1. Cd1 Cu2 S2 Si1 Te2 in Fmm2, No. 42: r2SCAN hydrostatic pressure coefficient of the energy gap 34.9 meV/GPa, computed volume deformation potential of the band gap a$_V$ -2.18 eV, computed dE_g^dir/d ln V -1.42 eV, bulk modulus (K) 62.5 GPa
2. MgMn4O4F6 in P1: r2SCAN+U hydrostatic pressure coefficient of the energy gap 0.5 meV/GPa, computed volume deformation potential of the band gap a$_V$ -0.05 eV, d ln μ/d ln V of the magnetic moment μ 0.16, bulk modulus (K) 90.8 GPa
3. silver aluminum sulfide Ag$_9$AlS$_6$ in P1, No. 1: r2SCAN hydrostatic pressure coefficient of the energy gap 3.2 meV/GPa, computed volume deformation potential of the band gap a$_V$ -0.20 eV, computed dE_g^dir/d ln V -0.10 eV, bulk modulus (K) 63.1 GPa
4. KBN2H6 in P21: r2SCAN+rVV10 hydrostatic pressure coefficient of the energy gap 213 meV/GPa, computed volume deformation potential of the band gap a$_V$ -3.50 eV, computed dE_g^dir/d ln V -3.64 eV, bulk modulus (K) 16.4 GPa
5. potassium chromium oxide K$_2$Cr$_4$O$_{13}$ in Pc, No. 7: r2SCAN hydrostatic pressure coefficient of the energy gap -11.2 meV/GPa, computed volume deformation potential of the band gap a$_V$ 0.18 eV, computed dE_g^dir/d ln V 0.09 eV, bulk modulus (K) 16.0 GPa
6. antifluorite Rb$_2$Se in Fm$\bar{3}$m, No. 225: r2SCAN+rVV10 hydrostatic pressure coefficient of the energy gap 104 meV/GPa, computed volume deformation potential of the band gap a$_V$ -1.71 eV, computed dE_g^dir/d ln V -2.94 eV, bulk modulus (K) 16.4 GPa
7. C$_4$H$_8$AsOPS$_2$ in P$\bar{1}$, No. 2: r2SCAN+rVV10 hydrostatic pressure coefficient of the energy gap -123 meV/GPa, computed volume deformation potential of the band gap a$_V$ 1.80 eV, computed dE_g^dir/d ln V 1.58 eV, bulk modulus (K) 14.6 GPa
8. F1 Rb1 Se2 Th1 in P2$_1$/m, No. 11: r2SCAN+rVV10 hydrostatic pressure coefficient of the energy gap -52.2 meV/GPa, computed volume deformation potential of the band gap a$_V$ 1.26 eV, computed dE_g^dir/d ln V 0.89 eV, bulk modulus (K) 24.2 GPa
9. C$_{13}$H$_{16}$F$_3$NO in P$\bar{1}$, No. 2: r2SCAN+rVV10 hydrostatic pressure coefficient of the energy gap -165 meV/GPa, computed volume deformation potential of the band gap a$_V$ 1.43 eV, computed dE_g^dir/d ln V 1.43 eV, bulk modulus (K) 8.7 GPa
10. copper gallium aluminum telluride Cu$_2$GaAlTe$_4$ in I$\bar{4}$2m, No. 121: r2SCAN+rVV10 hydrostatic pressure coefficient of the energy gap 40.7 meV/GPa, computed volume deformation potential of the band gap a$_V$ -2.39 eV, computed dE_g^dir/d ln V -3.54 eV, bulk modulus (K) 58.7 GPa
11. π-YBO$_3$: r2SCAN hydrostatic pressure coefficient of the energy gap 28.2 meV/GPa, computed volume deformation potential of the band gap a$_V$ -4.90 eV, computed dE_g^dir/d ln V -4.98 eV, bulk modulus (K) 174 GPa [experiment: bulk modulus 164 GPa (monoclinic pseudo-vaterite, high-pressure powder XRD)]
12. Y2S3 in P21/m: r2SCAN hydrostatic pressure coefficient of the energy gap -38.4 meV/GPa, computed volume deformation potential of the band gap a$_V$ 2.89 eV, computed dE_g^dir/d ln V 2.89 eV, bulk modulus (K) 75.3 GPa
13. C$_8$H$_{12}$CdN$_6$O$_4$S$_2$ in P2$_1$/c, No. 14: r2SCAN+rVV10 hydrostatic pressure coefficient of the energy gap -56.5 meV/GPa, computed volume deformation potential of the band gap a$_V$ 1.14 eV, computed dE_g^dir/d ln V 1.14 eV, bulk modulus (K) 20.2 GPa
14. C$_2$H$_{14}$B$_2$N$_2$ in P2$_1$/c, No. 14: r2SCAN+rVV10 hydrostatic pressure coefficient of the energy gap 74.8 meV/GPa, computed volume deformation potential of the band gap a$_V$ -0.74 eV, computed dE_g^dir/d ln V -0.65 eV, bulk modulus (K) 9.8 GPa
15. magnesium tungsten molybdenum oxide Mg$_2$WMoO$_6$ in P1, No. 1: r2SCAN+U hydrostatic pressure coefficient of the energy gap -2.8 meV/GPa, computed volume deformation potential of the band gap a$_V$ 0.52 eV, computed dE_g^dir/d ln V 0.36 eV, d ln μ/d ln V of the magnetic moment μ 0.20, bulk modulus (K) 183 GPa
16. C$_{12}$H$_{28}$Cd$_3$N$_{30}$O$_2$ in C2, No. 5: r2SCAN+rVV10 hydrostatic pressure coefficient of the energy gap 11.5 meV/GPa, computed volume deformation potential of the band gap a$_V$ -0.35 eV, computed dE_g^dir/d ln V -0.67 eV, bulk modulus (K) 30.6 GPa